Calculated properties

compound	space group	case	theory	remark	result	lab value
trigonal barium antimonate	No. 162	-	DFT-r2SCAN	-	formation energy -2.08 eV per atom	-
rhombohedral EuPuF6	No. 166	-	r2SCAN+U	-	CIELAB lightness 20; colour parameter a* -2; CIELAB yellow-blue coordinate b* 2; chroma C* 3	-
monoclinic AgTiVO5	No. 15	-	DFT-r2SCAN	-	electric field gradient (EFG) Vzz at silver nuclei 7.42 ×10²¹ V/m²; EFG asymmetry (Ag) 0.57; electric field gradient (EFG) Vzz at titanium nuclei -9.68 ×10²¹ V/m²; EFG asymmetry (Ti) 0.27; abs(CQ) for Ti 57.8 MHz; highest zero-field quadrupole resonance frequency of the Ti nuclei 12.3 MHz	-
orthorhombic SrYAuSe3	No. 63	-	r2SCAN+rVV10	-	me* along a 0.38 mₑ; electron effective mass along b 0.58 mₑ; c-axis electron effective mass 0.63 mₑ	-
rhombohedral Fe3AlC	No. 166	j: 0.41, double counting: fixed, bands: r2scan, kelvin: 600	r2SCAN+DMFT at 600 K with J = 0.41 eV and a fixed double counting	-	relative DMFT spectral weight of the magnetic ions at the poorer gap edge (taken as 0 for no gap or a gap set by a wide band) 0.00 %	-
monoclinic BaCu(TeO3)2	No. 15	-	r2SCAN+U	-	Ba 5p electron count per atom (filled states) 5.9; occupied Ba 5p band center relative to the valence band maximum -10.47 eV; Cu 3d electron count per atom (filled states) 9.2; occupied Cu 3d band center relative to the valence band maximum -3.52 eV; Te 5s electron count per atom (filled states) 1.3; occupied Te 5s band center relative to the valence band maximum -8.04 eV	-
rhombohedral BiMg2InO6	No. 146	-	DFT-r2SCAN	-	first-neighbor distance r(Mg–O) 2.04 Å; first-neighbor distance r(Bi–O) 2.09 Å; first-neighbor distance r(In–O) 2.12 Å	-
tetragonal Ge2Se5	No. 142	-	r2SCAN+rVV10	-	theoretical Eg 1.89 eV	-
trigonal Eu2H3Br	No. 164	-	DFT-r2SCAN	-	second-order elastic constant C11 84.8 GPa; second-order elastic constant C12 27.4 GPa; second-order elastic constant C13 19.4 GPa; second-order elastic constant C33 74.4 GPa; second-order elastic constant C44 27.5 GPa; second-order elastic constant C14 11.8 GPa	-
cubic Sc4RhIn12	No. 229	-	DFT-r2SCAN	-	Sc 3d PDOS at EF (states/eV/Sc atom) 0.62; Rh 4d PDOS at EF (states/eV/Rh atom) 0.28; In 5s PDOS at EF (states/eV/In atom) 0.056; In 5p PDOS at EF (states/eV/In atom) 0.17	-
monoclinic Ti4Ta2C5	No. 12	-	G0W0 from r2SCAN	-	G0W0 electron lifetime at 2 eV 8.4 fs; G₀W₀ IMFP for 2 eV electrons 2.2 nm; G₀W₀ IMFP for 5 eV electrons 0.4 nm; hot-hole lifetime at 2 eV (G0W0) 11.5 fs; G0W0 hole inelastic mean free path at 2 eV 3.1 nm	-
tetragonal bismuth ferrite	-	-	r2SCAN+U	-	maximum local magnetic moment 3.73 μB; volume magnetization μ0M 0.00 T; lowest energy among non-FM spin configurations, referenced to FM -139 meV per magnetic atom	BiFeO3 (R3c): saturation magnetisation = 0.0146 T (nanostructure, 300 K, weak ferromagnetism, nanocrystalline film, from hysteresis loop); BiFeO3 (rhombohedrally distorted perovskite, R3c): ordered moment = 4.11 μB (single crystal, for Fe)
BaMg2Sb2(0001) with a potassium selenide (111) overlayer	-	-	r2SCAN+rVV10	-	W_sep 0.48 J/m^2; shortest nearest-neighbor distance across the interface 2.60 Å; interface dipole potential step ΔV -2.38 eV	-
trigonal Na4BaSrO4	No. 164	-	DFT-HSE06	-	theoretical Eg 4.28 eV	-
cubic Ba2TiIrO6	No. 225	-	DFT-r2SCAN	-	free-carrier plasma frequency 2.18 eV; RMS Fermi velocity 2.78 ×10⁵ m/s; electrical resistivity times electron MFP 30.1 ×10⁻¹⁶ Ω m²; current spin polarization -100 %	-
rhombohedral TaIrPtAl	No. 160	at the lattice parameters of TaIrCoAl	AM05	-	theoretical Eg 0.00 eV	-
orthorhombic NbNiTe5	No. 63	-	HSE06 + spin-orbit coupling	-	intrinsic conductivity normalised by the relaxation time τ at room temperature 160 ×10¹⁸ per Ω m s; intrinsic conductivity normalised by the relaxation time τ at 600 K 160 ×10¹⁸ per Ω m s; intrinsic conductivity normalised by the relaxation time τ at 900 K 160 ×10¹⁸ per Ω m s	-
rhombohedral In3ScO6	No. 148	-	LAK	-	average volume per atom 13.2 Å³ per atom	-
I41/a BaWO4(001) on P-4m2 InGaAs2(001) [zincblende (100)]	-	-	r2SCAN+rVV10	-	W_sep 0.722 J/m^2; shortest nearest-neighbor distance across the interface 2.11 Å; interface dipole potential step ΔV -1.22 eV	-
cubic RhSi2	No. 225	-	PET-OMAD-S (machine-learned potential)	-	lowest zone-center optical phonon frequency (negative if imaginary) 292.3 cm⁻¹	-
F-43m InSb(110) on I41/amd CaCrO4(100)	-	-	r2SCAN+rVV10 with HSE06 band edges	-	ΔEv (InSb relative to CaCrO4) 3.48 eV; ΔEc (InSb relative to CaCrO4) 0.00 eV	-
monoclinic BaZn(SeO3)2	No. 14	-	DFT-r2SCAN	-	frequency of the strongest IR mode 672 cm⁻¹; infrared intensity IIR of the strongest IR-active phonon 1063 km/mol; IR intensity summed over all modes 4469 km/mol; frequency of the highest polar LO mode 864 cm⁻¹	-
trigonal BiIr2O6	No. 162	-	DFT-r2SCAN	-	stabilisation energy of the lowest-energy order found (collinear or non-collinear) with respect to the candidate's own magnetic order 0.0 meV per magnetic atom; frozen-geometry noncollinear (NCL) energy gain 0.0 meV per magnetic atom; noncollinear (NCL) energy gain ΔE vs. the lowest collinear (CL) state 0.0 meV per magnetic atom; noncoplanar energy gain ΔE vs. the lowest collinear or coplanar spin arrangement 0.0 meV per magnetic atom; EFM − E_min (minimum over collinear and non-collinear orders) 24 meV per magnetic atom; magnetization allowing for noncollinear spins 0.00 T	-
cubic Fe17Ni12	No. 217	-	PBEsol+DMFT at 600 K with a fixed double counting, paramagnetic	-	DMFT bandgap Eg in the PM phase 0.0 eV; largest equal-time local moment along one axis in DMFT 2.77 μB; local magnetic moment at long times in dynamical mean-field theory 2.53 μB	-
tetragonal NaAgCoBr4	No. 82	-	r2SCAN+U+rVV10	-	avg. Bader charge (Na) 0.88 e; avg. Bader charge (Ag) 0.50 e; avg. Bader charge (Co) 1.09 e; avg. Bader charge (Br) -0.62 e	-
trigonal barium magnesium tantalate	No. 164	K substitutional on Ba (KBa), Wyckoff position 2d (1/3, 2/3, 0.34)	r2SCAN with HSE06 band edges	further charges may be stable	emission FWHM at room temperature for electron capture in charge state 0 0.68 eV	-
cubic lanthanum oxide (110)/copper tantalum selenide (110) heterojunction	-	-	r2SCAN+rVV10 with HSE06 band edges	-	ΔEv (La2O3 relative to Cu3TaSe4) -1.18 eV; ΔEc (La2O3 relative to Cu3TaSe4) 1.34 eV	-
triclinic AgWO4	No. 2	-	r2SCAN+U	-	formation energy -1.52 eV per atom	-
monoclinic Sr4Pd2Ag3	No. 12	-	DFT-r2SCAN	-	avg. Bader charge (Sr) 1.21 e; avg. Bader charge (Pd) -1.14 e; avg. Bader charge (Ag) -0.85 e	-
orthorhombic BiAlO3	No. 54	-	DFT-r2SCAN	-	average volume per atom 13.3 Å³ per atom	-
P4/mmm MnPd(110) on P-4m2 HgCdTe2(100) [zincblende (110)]	-	-	r2SCAN+rVV10	-	shortest nearest-neighbor distance across the interface 2.66 Å; interface dipole potential step ΔV -0.23 eV	-
Sr3Ir2O7	P2/c	-	DFT-r2SCAN	-	slope of Eg versus pressure -10.7 meV/GPa; theoretical bandgap volume deformation potential αV 1.63 eV; theoretical direct band gap deformation potential ∂Eg,dir/∂ln V 1.36 eV; d(log moment)/d(log volume) 2.96; B 152 GPa	Sr3Ir2O7 (I4/mmm): bulk modulus = 157 GPa (298 K, synchrotron powder XRD in diamond anvil cell)